With r2SCAN+rVV10, we obtain for Ca5MgP4 [Pnma, no. 62] a density of 2.39 g/cm³, an energy above competing phases of 3 meV/atom and a cohesive energy of 4.00 eV/atom.

With r²SCAN, we obtain for F3Sc [P-3c1, no. 165] a bulk modulus of 160 GPa. As measured, F3Sc (Pm-3m) has a bulk modulus of 60 GPa (powder, high-pressure diffraction in silicone oil).

With GGA-PBE, we obtain for MgCu2-type CePt2 a largest atomic moment of 0.78 μB, a magnetisation of 0.16 T, a size of the spin polarisation at Fermi level of 79 % and a lead of parallel spins over the best other order of 11 meV per magnetic atom.

With r2SCAN+rVV10, we obtain for Cl6NbRb [R-3, no. 148] a net moment of 0.00 μB per atom.

With r²SCAN, we obtain for Sr2CoO2Cl2 [I4/mmm] a largest atomic moment of 2.40 μB, a magnetisation of 0.00 T and a lead of parallel spins over the best other order of -115 meV per magnetic atom.

Calculations on CoFeSi4 [P4/mmm, no. 123] with r²SCAN yield a largest atomic moment of 0.45 μB, a magnetisation of 0.07 T, a size of the spin polarisation at Fermi level of 24 % and a lead of parallel spins over the best other order of 6 meV per magnetic atom.

With GGA-PBEsol, we obtain for Hf [Fm-3m] a density of states within about 0.2 eV of the Fermi level of 1.425 states/eV per atom, a mean Fermi velocity of 4.777 10⁵ m/s, a shear modulus (Hill average) of 48.12 GPa, a Young's modulus (Hill average) of 125.7 GPa, an elastic constant C11 of 147.0 GPa and an elastic constant C12 of 88.31 GPa. In experiments on Hf (P63/mmc), the shear modulus is 56 GPa (293 K) and the Young's modulus is 137.9 GPa.

With r²SCAN, we obtain for Ge3In2N8Zn3 [Pc, no. 7] a density of 6.36 g/cm³, an energy above competing phases of 32 meV/atom and a cohesive energy of 3.94 eV/atom.